Computed values

| Crystal | Space group | Theory | Mean linear thermal expansion at 300 K [ppm/K] | Fully quasi harmonic thermal expansion at 300 K [ppm/K] | Mean Gruneisen parameter at 300 K | Thermal pressure at 300 K [MPa/K] | Zero point swelling [% of volume] | Volume at 300 K [Å³/atom] | observed |
|---|---|---|---|---|---|---|---|---|---|
| BaO9V4 | P2/c | r²SCAN+U | 12.4 | 13.8 | 1.09 | 2.8 | 0.73 | 12.20 | volume 11.73 Å³/atom (250 K, diffraction) |